First ionization energy
- sodium (Na): 5.14 eV
- magnesium (Mg): 7.65 eV
- aluminum (Al): 5.99 eV
- silicon (Si): 8.15 eV
- phosphorus (P): 10.49 eV
- sulfur (S): 10.36 eV
- chlorine (Cl): 12.97 eV
- argon (Ar): 15.76 eV
- potassium (K): 4.34 eV
- calcium (Ca): 6.11 eV